DFT results

At the DFT (PBEsol) level, CaMg5Se6 in C2/m (biaxially strained by -0.5% in the (100) plane) shows an εs of 17.
As measured, LaO4V (P21/c) has b = 7.281, c = 6.722 Å (monoclinic (monazite type), powder, P21/n setting, XRD reference data, on the paper's own axes). According to AM05, monazite-type LaO4V has an a-axis lattice constant of 6.676 Å, a length of lattice vector b of 7.266 Å, a unit-cell edge length c of 8.350 Å and a β angle of 125.42 deg.
According to DFT (r2SCAN), BaCa2N4OZn4 in R-3m has a ΔHf of -0.9 eV atom⁻¹.
At the DFT (r2SCAN) level, MgPd6Bi in P4/mmm shows a principal EFG component Vzz at the Mg site of -0.30 ×10²¹ V/m², a η of the EFG at Mg of 0.00, a Mg quadrupolar coupling constant CQ (absolute value) of 1.44 MHz, a position of the highest-frequency peak in the magnesium NQR spectrum of 0.432 MHz, a principal EFG component Vzz at the Bi site of 2.06 ×10²¹ V/m² and a η of the EFG at Bi of 0.00.
At the hybrid DFT (HSE06) level, Hf2O5Zn in Cmcm shows a theoretical band gap of 5.7 eV.
At the HSE06 + spin-orbit coupling level, holes in the valence band of molybdomenite (O3PbSe) shows a S (900 K, doping 1e+18 cm⁻³) of 717 uV/K, a S (900 K, doping 1e+19 cm⁻³) of 519 uV/K, a S (900 K, doping 1e+20 cm⁻³) of 322 uV/K and a S (900 K, doping 1e+21 cm⁻³) of 138 uV/K.
At the r2SCAN+U level, AsKNiO4 in R-3 shows an elastic stiffness constant C15 of 1.0 GPa.
At the PBE0 level, substitutional Sn on the Si site next to substitutional N on the O site in α-quartz O2Si shows a pairing energy (isolated defects minus complex) for N_O[0] + Sn_Si[0] -> (N_O-Sn_Si)[0] of 0.31 eV.
At the r2SCAN+rVV10 level, Sr2InS4 in P-1 shows an average electron effective mass of 0.81 m₀.
According to DFT (r2SCAN), C2NZr6 in P42/mnm has an elastic stiffness constant C11 of 258 GPa, an elastic stiffness constant C12 of 142 GPa, an elastic stiffness constant C13 of 95.9 GPa, an elastic stiffness constant C33 of 328 GPa, an elastic stiffness constant C44 of 100 GPa and an elastic stiffness constant C66 of 116 GPa.
In the lab, unstrained HfO2 (phase not stated) shows a thermal conductivity of 1.14 W/(m K) (298 to 698 K). At the DFT (PBEsol) level, HfO2 in Pca21 (ε_[001] = -1.5%, uniaxial) shows a lowest optical-branch frequency at the BZ center (negative for an imaginary mode) of 126.7 1/cm, a Tr(κL)/3 at 300 K of 12.69 W/mK and a mean κ_lat of the monoisotopic crystal at T = 300 K of 12.73 W/mK.
According to r2SCAN + spin-orbit coupling, Bi2S3 in C2/m (remark: The undoped crystal's own electrons and holes change the coefficient by 10 μV/K or more up to 10¹⁹ per cm³ at 600 K and up to 10²⁰ at 900 K, and the second set's often at heavier doping and lower temperature too. Those values, of which some even have their sign reversed, hang on the gap, and on giving electrons and holes the same relaxation time. r2SCAN usually makes a gap too narrow. HSE06 gives these bands a gap of 0.62 eV) has an electrical conductivity per relaxation time σ/τ of the undoped material in its most conductive direction at 300 K of 0.0011 ×10¹⁸ per Ω m s, an electrical conductivity per relaxation time σ/τ of the undoped material in its most conductive direction at 600 K of 0.15 ×10¹⁸ per Ω m s, an electrical conductivity per relaxation time σ/τ of the undoped material in its most conductive direction at 900 K of 1.0 ×10¹⁸ per Ω m s, an undoped conductivity-to-relaxation-time ratio in the second most conductive principal direction at 300 K of 0.00056 ×10¹⁸ per Ω m s, an undoped conductivity-to-relaxation-time ratio in the second most conductive principal direction at 600 K of 0.073 ×10¹⁸ per Ω m s and an undoped conductivity-to-relaxation-time ratio in the second most conductive principal direction at 900 K of 0.48 ×10¹⁸ per Ω m s.